{"formula": "FeLa4Sb2Se10", "sg": "Pbcm, No. 57", "xc": "PBE+U", "mean atomic volume [Å3/atom]": 25.9, "observed": "volume = 25.19 Å³/atom (293 K, diffraction)"}
{"formula": "Cu2Te2S", "sg": "C2/m, No. 12", "xc": "HISS+SOC", "mean atomic volume [Å3/atom]": 22.9}